Measured properties

Task: give the experimental result for NdPtMg (P-62m, 9 atoms per cell, X-ray diffraction).
Answer: unit cell volume 199.8 Å³, or 22.20 Å³ per atom

Task: give the experimental result for CH2O2N (P-1, 48 atoms per cell, 100 K, diffraction).
Answer: unit cell volume 476.8 Å³, or 9.93 Å³ per atom

Q: What unit cell volume has been measured for HoCuAs2 (ZrCuSi2 type, P4/nmm, Z = 2, 4.5 K, high-resolution neutron powder diffraction)?
A: 146.1 Å³, or 18.26 Å³ per atom.

Task: give the experimental result for GaMo3 (Pm-3n, Z = 2, 300 K, diffraction).
Answer: unit cell volume 120.9 Å³, or 15.11 Å³ per atom

Q: What unit cell volume has been measured for BH8C4N5F4 (P-1, Z = 2, 296 K, diffraction)?
A: 441.3 Å³, or 10.03 Å³ per atom.

Task: give the experimental result for Sr4Bi6Se13 (P21/m, 46 atoms per cell, 293 K, diffraction).
Answer: unit cell volume 1329 Å³, or 28.90 Å³ per atom

Q: What unit cell volume has been measured for NbOBr3 (P-421m, 20 atoms per cell, X-ray diffraction)?
A: 535.2 Å³, or 26.76 Å³ per atom.

Q: What unit cell volume has been measured for Yb4Rh7As6 (Im-3m, Z = 2, X-ray diffraction)?
A: 562.3 Å³, or 16.54 Å³ per atom.